formula & space group & case & observed & theory & result \\
\hline
InGa2N2As & P3m1 & +3.6% biaxial strain in the (10-10) plane, other dimensions held & - & HISS & N(E) within ~0.2 eV of E_F 0.055 states/eV per atom; elastic strain energy 36.51 meV/atom; direction-averaged in-plane stress σ_ip (positive for tension) 9.226 GPa \\
Ba2BiSe4 & Pbam & - & - & r2SCAN+rVV10 & worst-axis ρ_0λ 61.4 ×10⁻¹⁶ Ω m² \\
Rb2TiSi6O15 & Cc & - & - & HSE06 & ε_∞ 2.56; refractive index 1.60; linear birefringence 0.023; normal-incidence reflectance below the band gap 0.053; electronic contribution to the polarizability 27.9 Å³ per formula unit \\
Zr2Pt2AlSb & I-42d & at 600 K & - & r2SCAN & cubic anharmonic force as a percentage of the harmonic force at classical thermal displacements 18; 100 × τ_4ph⁻¹/τ_total⁻¹ for heat-carrying modes 6; percent of lattice heat conduction due to interband phonon tunneling 5 \\
hcp Hf & P6_3/mmc & (10-10) in-plane biaxial strain of -0.5% & unstrained Hf (P63/mmc): volume = 22.38 Å³/atom (diffraction) & optB88-vdW & atomic volume 22.0 A^3/atom \\
YAg2Al2 & P4/nmm & - & - & r2SCAN & unit-cell edge length a 4.267 Å; c 10.85 Å; volumetric mass density 6.028 g/cc; nearest-neighbor distance averaged over all atoms 2.680 Å; minimum nearest-neighbour distance 2.483 Å \\
PbNi3O4 & P4/nmm & - & - & r2SCAN+U & volumetric mass density 7.10 g/cc; energy above the convex hull of competing phases 128 meV/atom \\
Y5ScIn6 & Immm & (001) slab, outermost layer Y, subsurface YIn2 & - & r2SCAN & out-of-plane displacement of outer yttrium atoms (positive away from the slab centre) 0.05 Å \\